When NbSBr (F4̄3m) is calculated with r2SCAN, the atomic volume is 23 Å³ per atom.

We ran r2SCAN on GaZr₃N (Cmcm) and found that its Im ε_inter at ħω = 3 eV is 12 and its Im ε_inter at ħω = 5 eV is 8.1.

We ran HSE06 on BiCd₂SbO₆ (R3̄) (lattice parameters set to Zn₂BiSbO₆ values) and found that its calculated smallest valence-to-conduction band gap at the same k-point is 3.477 eV and its median optical transition energy is 8.707 eV.

When WMnB (P4/mbm) is calculated with r2SCAN (remark: doubtful), the single-crystal elastic constant C44 is 152.7 GPa, the largest single-site spin moment (m_max) is 2.137 Bohr magnetons, the Poisson's ratio (Hill) is 0.237, the vL (polycrystal) is 6.010 km s⁻¹, the S-wave velocity of the polycrystalline material is 3.529 km s⁻¹ and the Debye temperature ΘD from the average sound velocity is 526.1 K.

When YI₃O₉ (P2₁/c) is calculated with r2SCAN, the shear elastic modulus is 24.4 GPa, the elastic modulus is 56.7 GPa, the Poisson's coefficient ν is 0.16, the density ρ is 5.15 g/cc, the inverse volume compressibility is 25.7 GPa and the elastic anisotropy index Aᵁ is 0.80. As measured, YI3O9 (phase not stated) has a density of 5.26 g/cm³ (calculated X-ray density).

When silicon monoarsenide (R3̄m) is calculated with r2SCAN+rVV10, the in-plane electron effective mass m*ab is 0.29 mₑ and the conduction-band effective mass along c is 0.35 mₑ.

When D019 trititanium aluminide is calculated with r2SCAN, the enthalpy of formation is -0.3 eV atom⁻¹. Experimentally, it has a formation enthalpy of -23.5 kcal/mol, or -0.255 eV/atom (298 K).

When O vacancy in K3NaTh2O6 (C2/c) (site 8f at 0.15 0.27 0.65) is calculated with r2SCAN with HSE06 band edges (remark: further charges may be stable), the emission FWHM at room temperature for electron capture in charge state +2 is 0.54 eV.

When SrTe (P63/mmc) (at 1.5 GPa) is calculated with r2SCAN, the min. optical phonon freq. at Γ (imag. as negative) is 85.19 cm^-1.

We ran r2SCAN+rVV10 with HSE06 band edges on H in an interstitial position in ordered Ca₃SbAs₀.₅P₀.₅ (P2₁/c) (optimal growth conditions for forming the defect) and found that its formation energy at the VBM for charge state +1 is 0.97 eV and its formation energy at the VBM for charge state -1 is 2.05 eV.

We ran rVV10 on InSb₂S₄Cl (C2/m) and found that its calculated energy gap is 1.4 eV. Experiment gives it a band gap of 1.8 eV (UV-vis diffuse reflectance).

When HfTi₃CN₃ (P4/mmm) (+1.5% uniaxial strain parallel to [110]) is calculated with HSE06, the calculated energy gap is 0.0 eV.